Computed values

With HSE06, corrected for spin-orbit coupling, we obtain for Bi$_{4}$GeTe$_{7}$ (P$\bar{3}$m1, No. 164) a theoretical band gap of 0.20 eV. When it is measured, the band gap is 0.22 eV (0 K). With HSE06, we obtain for ScNbO$_{4}$ (scandium niobate) (C2/m, No. 12) a theoretical band gap of 4.81 eV. As measured, ScNbO4 (monoclinic wolframite-type, P2/c) has a band gap of 4.8 eV (powder, UV-vis diffuse reflectance). With HSE06, we obtain for Zr5O2N (C2/c) a theoretical band gap of 0.00 eV. Calculations on beta-Ga2Se3 (Cc) with DD-r²SCANH with spin-orbit coupling yield a theoretical band gap of 2.37 eV. When it is measured, the band gap is 1.96 eV (β, 300 K, indirect, electroabsorption). Calculations on NiMoO$_{4}$ (nickel molybdate) (Cmcm, No. 63) (90° spin-spiral state) with PBEsol (remark: doubtful) yield a theoretical band gap of 0.88 eV. In experiments on NiMoO4 (C2/m), the band gap is 2.2 eV. Calculations on K$_{3}$In$_{3}$SnBr$_{8}$ (R$\bar{3}$m, No. 166) with HSE06 yield a theoretical band gap of 3.27 eV. With r2SCAN, we obtain for MgCd$_{2}$ZnS$_{4}$ (P3m1, No. 156) a theoretical band gap of 2.04 eV. Calculations on Li$_{3}$MgSiN$_{3}$ (Pbca, No. 61) with r2SCAN yield a theoretical band gap of 3.58 eV. Calculations on C$_{10}$H$_{24}$N$_{2}$NiO$_{6}$ (C2, No. 5) with HSE06 yield a theoretical band gap of 5.56 eV. With DD-r²SCANH with spin-orbit coupling, we obtain for Zn$_{5}$Se$_{4}$S (I$\bar{4}$, No. 82) a theoretical band gap of 2.95 eV. Experiment gives ZnS0.2Se0.8 (P63mc) a band gap of 2.84 eV (nanostructure, UV-vis absorption edge). Calculations on SrPd$_{3}$Ag$_{2}$ (P6/mmm, No. 191) with r2SCAN yield a theoretical band gap of 0.00 eV. With HSE06, we obtain for LiYAl$_{4}$ (P$\bar{3}$m1, No. 164) a theoretical band gap of 0.00 eV. Calculations on GaNBr (C2/m, No. 12) with r²SCAN+rVV10 yield a theoretical band gap of 2.97 eV. With r2SCAN, we obtain for Sr$_{4}$MgZn$_{2}$ (R$\bar{3}$m, No. 166) a theoretical band gap of 0.00 eV. With HSE06, we obtain for Mn2FeH6 (Fm-3m) a theoretical band gap of 3.57 eV. With MVS, we obtain for MoNi7 (P-6m2) (+1% biaxial strain in the (0001) plane, other dimensions held) a theoretical band gap of 0.00 eV. Calculations on Ca$_{2}$RhZnO$_{6}$ (C2/m, No. 12) with HSE06 yield a theoretical band gap of 0.83 eV. Calculations on Mg5Au4Ge (P4/mmm) with r2SCAN yield a theoretical band gap of 0.00 eV. Calculations on Zr2Si2TeSe (P4mm) with LDA (VWN) yield a theoretical band gap of 0.00 eV. Calculations on RbTe (Pbam, No. 55) (+0.8% [100] uniaxial strain) with HSE06@PBE yield a theoretical band gap of 1.61 eV. With HSE06, we obtain for CsC$_{2}$N$_{2}$I$_{3}$ (Pmmn, No. 59) a theoretical band gap of 4.33 eV. Calculations on Ba$_{2}$SrCaTe$_{4}$ (P2/m, No. 10) with GW (G0W0 from r²SCAN) yield a theoretical band gap of 2.97 eV. Calculations on KSbI$_{4}$ (C2/m, No. 12) with HSE06 yield a theoretical band gap of 2.04 eV. Calculations on Rb$_{2}$C$_{3}$O$_{3}$N$_{3}$H (Cmcm, No. 63) with HSE06 yield a theoretical band gap of 6.02 eV. Experimentally, Rb2C3O3N3H (Cmcm) has an optical gap of 4.96 eV (UV absorption cut-off edge). With HSE06, we obtain for Rb4La3ScSe8 (R-3m) a theoretical band gap of 2.68 eV. Calculations on SrNiSi$_{2}$ (R$\bar{3}$m, No. 166) with r2SCAN yield a theoretical band gap of 0.00 eV. With HSE06, we obtain for EuGa$_{2}$(SeO$_{3}$)$_{4}$ (P2/m, No. 10) a theoretical band gap of 2.25 eV. With r²SCAN+SOC, we obtain for the (010) surface of La2ZnSi (P21/m) (10.3 Å film) a theoretical band gap of 0.00 eV. With HSE06, we obtain for MgGaAlGe (R3m, No. 160) a theoretical band gap of 0.00 eV. With GW (G0W0 from r²SCAN), we obtain for ZrTiGe2O8 (Immm) a theoretical band gap of 3.26 eV. Calculations on PtGe$_{2}$ (platinum digermanide) (P2$_{1}$/c, No. 14) with r2SCAN yield a theoretical band gap of 0.00 eV. Measurements on PtGe2 (Pnnm) find a band gap of 0 eV (metallic, no gap). Calculations on Cu$_{3}$ZnW$_{4}$O$_{16}$ (P1, No. 1) with HSE06 yield a theoretical band gap of 3.39 eV.